In experiments on NaCrSi2O6 (C2/c), the ordered moment is 2.3 μB (for Cr). When NaCrSi2O6 (space group C2/c) is calculated with r2SCAN meta-GGA (remark: the magnetic order is undecided), the largest atomic moment is 2.40 μB, the magnetisation is 0.33 T and the lead of parallel spins over the best other order is 0.0 meV per magnetic atom. When Nb₂ZrSi₆ (space group #21) is calculated with DFT (PBE), the density is 5.36 g/cm³, the energy above competing phases is 40 meV/atom, the cohesive energy is 5.83 eV/atom and the states at Fermi level is 0.23 per eV per atom. We ran r2SCAN meta-GGA on CaLaGaO4 (space group Pnma) and found that its formation energy is -3.05 eV per atom. When Sn₂Ni (space group #164) is calculated with r2SCAN meta-GGA, the formation energy is 0.05 eV per atom. We ran r2SCAN meta-GGA on chalcopyrite AlAgS₂ (space group #122) and found that its electronic permittivity is 5.26, its lowest optical vibration is 37 cm⁻¹, its highest vibration at Γ, with the longitudinal shift is 492 cm⁻¹ and its frequency of Ag in step with its own copies is 84 cm⁻¹. Experiment gives AlTi (γ, P4/mmm) a shear modulus of 75.7 GPa (298 K) and a Young's modulus of 170 GPa (approximate value). We ran r2SCAN meta-GGA on gamma-AlTi (space group #123) and found that its shear modulus is 78.8 GPa and its Young's modulus is 194 GPa. We ran HSE06 hybrid DFT on RhCeAs (space group #62) and found that its calculated band gap is 0.48 eV. We ran HSEsol on wolframite-type TaScO₄ and found that its calculated band gap is 5.69 eV. When GaGeP (space group #156) is calculated with r2SCAN meta-GGA, the volume is 21.1 Å³ per atom. As measured, SiC (3-layer polytype, F-43m) has a highest zone-centre phonon of 795 cm⁻¹ (Raman). We ran DFT (PBE) on 2H-SiC (space group P63mc) (remark: without LO-TO splitting) and found that its highest zone-center phonon is 827 cm⁻¹. We ran r2SCAN+U+rVV10 on PdNiCs₂Cl₆ (space group #123) and found that its largest atomic moment is 1.64 μB, its magnetisation is 0.00 T and its lead of parallel spins over the best other order is -97.6 meV per magnetic atom. When AlLuF₆ (space group #148) is calculated with r2SCAN meta-GGA, the density is 4.64 g/cm³, the energy above competing phases is 29 meV/atom and the cohesive energy is 5.75 eV/atom. When Li₂Br₃O₄Cl (space group #1) is calculated with r2SCAN+rVV10, the volume is 19.0 Å³ per atom. We ran r2SCAN+rVV10 on CaN₂ (space group #139) and found that its spin polarisation of the current, negative for the minority spin is 0.0 %, its root-mean-square Fermi velocity is 2.70 10⁵ m/s, its lowest plasma frequency of any direction is 0.88 eV, its resistivity times mean free path is 94.5 10⁻¹⁶ Ω m², its resistivity times mean free path, along the best axis is 57.5 10⁻¹⁶ Ω m² and its resistivity times mean free path, along the worst axis is 139.4 10⁻¹⁶ Ω m². We ran r2SCAN+rVV10 on La₅As₂O₁₀N₃ (space group #12) and found that its formation energy is -2.68 eV per atom. We ran rev-vdW-DF2 on a two-dimensional structure of GeSb₂Te₄ (space group #160) (1L) (remark: doubtful) and found that its cleavage energy is 0.39 J/m². When Cu2AlBS4 (space group I-4) is calculated with DFT (PBE), the volume is 16.5 Å³ per atom. We ran DFT (PBEsol) on WS₂ (space group #194) (+1% uniaxial strain parallel to [112̄0]) (remark: doubtful: it includes the strain energy of another functional's geometry) and found that its energy relative to the unstrained cell is 1.841 meV/atom. We ran RPBE on TaZr2TiN4 (space group P4/mmm) and found that its volume is 11.4 Å³ per atom. We ran SCAN on TlLiO₂ (space group #141) (with the lattice vectors of LiScO₂) and found that its density of states within about 0.2 eV of the Fermi level is 0.049 states/eV per atom. We ran DFT (PBEsol) on B₂NAs (space group #115) (-1% equibiaxial strain in (100)) and found that its bulk modulus is 219 GPa. We ran r2SCAN+rVV10 on HgRh₂Te (space group #187) and found that its formation energy is -0.11 eV per atom. When LaHSe (space group #194) is calculated with r2SCAN meta-GGA, the density is 6.12 g/cm³, the energy above competing phases is -101 meV/atom and the cohesive energy is 4.69 eV/atom. When half-Heusler TiIrSb (space group F-43m) is calculated with r2SCAN, of the electrons alone, at long wavelengths, the refractive index is 4.030 and the birefringence is 0.000. We ran DFT (PBE) on In₂PtBa (space group #63) and found that its formation energy is -0.65 eV per atom. When NbLaCa₂O₆ (space group #146) (element: O, temperature: 1200, vacancies: 0) is calculated with PET-MAD, by classical dynamics (remark: an upper limit), the log10 of O's tracer diffusion coefficient (or its upper limit) at 1200 K in the perfect crystal, in dynamics under a universal potential is -7.16 cm²/s and the log10 of O's ionic conductivity (or its upper limit) at 1200 K in the perfect crystal, in dynamics under a universal potential is -1.75 S/cm. When Sc₂C₃N₆ (space group #12) is calculated with HSE06 hybrid DFT, the calculated band gap is 4.00 eV. When NaLiMg2F6 (space group R3) is calculated with DFT (PBEsol), the formation energy is -3.24 eV per atom. When TaLiTeO₆ (space group #146) is calculated with r2SCAN meta-GGA, the bulk modulus is 124 GPa. We ran SevenNet-l3i5 (machine-learned potential) on double perovskite Ba₂MgTeO₆ and found that its shear modulus (Hill average) is 71.79 GPa, its Young's modulus (Hill average) is 175.7 GPa, its elastic constant C11 is 176.6 GPa, its elastic constant C12 is 70.55 GPa, its elastic constant C44 is 87.97 GPa and its Poisson's ratio (Hill average) is 0.224. As measured, Nb2O5 (C2/c) has a volume of 11.91 Å³/atom (diffraction). As measured, Nb2O5 (phase not stated) has a formation enthalpy of -463.2 kcal/mol (298 K). When Nb₂O₅ (space group #71) is calculated with a learned potential, on a structure that the potential relaxed and DFT didn't, the volume by a learned potential, on a structure that it relaxed and DFT didn't is 12.15 Å³ per atom, the formation energy by a learned potential, on a structure that it relaxed and DFT didn't is -2.656 eV per atom and the energy above rivals by a learned potential, on a structure that it relaxed and DFT didn't is 200 meV per atom. We ran PET-MAD-S 1.6 (machine-learned potential) on TiHfCN (space group P3m1) (remark: without LO-TO splitting) and found that its highest zone-center phonon is 727 cm⁻¹.